Calculated properties

Compound  Symmetry  Case  Functional  V/N [A^3/atom]  expt.
BaAu₂SnTe₄  P4̄2₁c  -  r²SCAN  35.3  -
Y₂BiO₂  I4/mmm  +3% uniaxial strain parallel to [100]  PBEsol  19.8  -
Ca₄In₅Sn₂  P2/m  -  r²SCAN  27.3  -
Ti₂Si₅C₇  R3m  -2.25% biaxial strain parallel to (0001)  MACE-MPA-0 (machine-learned potential)  11.0  -
KU₂Pt₄  Immm  -  r²SCAN  23.1  -
TiLi  P4/nmm  -  PET-MAD-S 1.6 (machine-learned potential)  18.6  -
TiNi₄Au  F4̄3m  pressurized to 10 GPa  vdW-DF3-opt2  11.8  -
WC-type MoN  P6̄m2  -  N12  9.8  MoN (P63mc): volume 10.01 Å³/atom (diffraction)
BaCa₃Mg  Pm3̄m  -  r²SCAN  42.3  -
Mg₄IrCu  I422  pressurized to 7.5 GPa  r²SCAN  16.5  -
Sr₇Ir₄O₁₅  P2₁  -  r²SCAN  13.9  -
Li₄SeO₅  C2/c  -  r²SCAN  9.6  -
Sc4Bi2AsTe  Cmmm  -  optB86b-vdW  24.7  -
bcc Al  -  -  EAM (force field)  15.6  Al (Fm-3m): volume 16.60 Å³/atom (diffraction)
CuHg2GaS4  I-4  -  PBEsol  21.5  -
vacancy-ordered double perovskite Cs₂TeCl₆  -  -  r²SCAN  32.8  volume 31.69 Å³/atom (diffraction)
CaYAlO4  Cmc21  -  HSE06  11.2  -
Ta3Sb  Pm-3n  -  LAK  19.0  volume 18.24 Å³/atom (diffraction)
fcc Ir  -  -  SCAN  13.9  volume 14.15 Å³/atom (diffraction)
Pd₂NiSi₄  C2/m  +0.8% uniaxial strain parallel to [100]  r²SCAN  14.8  -
Ag₂GeS₂Te  Imm2  -  r²SCAN  25.3  -
Co₂ZnSn  Fm3̄m  -  PET-OMat-S (machine-learned potential)  13.5  -
Pd₃S  Cmcm  -  LDA  14.8  -
Hf₈Co₄SnSb₃  Cm  -  r²SCAN  19.3  -